When Bi3PSe3 (P21/m) is calculated with hybrid DFT (HSE06), the theoretical least direct gap is 0.86 eV, the theoretical band gap with spin-orbit coupling is 0.21 eV and the theoretical least direct gap with spin-orbit coupling is 0.21 eV.
When Ca2FeWO6 (P1) is calculated with hybrid DFT (HSE06), the theoretical least direct gap is 2.16 eV and the theoretical band gap with spin-orbit coupling is 2.07 eV.
When weberite-type FeMgAg2F7 is calculated with hybrid DFT (HSE06), the theoretical least direct gap is 3.55 eV.
We ran hybrid DFT (HSE06) on In2MnSbO8 (Cmmm) and found that its theoretical least direct gap is 0.46 eV.
When LiCe3Pu3S8 (R-3m) is calculated with DFT (r2SCAN), the theoretical least direct gap is 0.32 eV.
We ran HSE06+D3 on CdCu2GeO4 (P2/m) and found that its theoretical least direct gap is 2.24 eV, its theoretical band gap with spin-orbit coupling is 1.86 eV, its density is 6.50 g/cm³ and its energy above competing phases is 94 meV/atom.
We ran hybrid DFT (HSE06) on PbRbAsO4 (Pnma) and found that its theoretical least direct gap is 4.92 eV and its theoretical band gap with spin-orbit coupling is 4.68 eV.
We ran hybrid DFT (HSE06) on rhombohedral barium cerate (R-3c) and found that its theoretical least direct gap is 4.13 eV, its theoretical band gap with spin-orbit coupling is 3.84 eV and its theoretical least direct gap with spin-orbit coupling is 3.84 eV. In experiments on BaCeO3 (Pnma), the optical gap is 4.1 eV (at an unstated temperature, by optical absorption spectroscopy).
We ran hybrid DFT (HSE06) on Bi2In2RbCs5As2 (C2/m) and found that its theoretical least direct gap is 1.13 eV and its theoretical band gap with spin-orbit coupling is 0.82 eV.
When Ga2HgSe2 (R-3m) is calculated with hybrid DFT (HSE06), the theoretical least direct gap is 1.85 eV, the theoretical band gap with spin-orbit coupling is 1.70 eV and the theoretical least direct gap with spin-orbit coupling is 1.81 eV.
We ran r2SCAN+rVV10 on HfBiYO5 (P21/c) (spin polarization neglected) and found that its theoretical least direct gap is 3.46 eV.
We ran hybrid DFT (HSE06) on CdSbS2Cl (Pnma) and found that its theoretical least direct gap is 2.53 eV.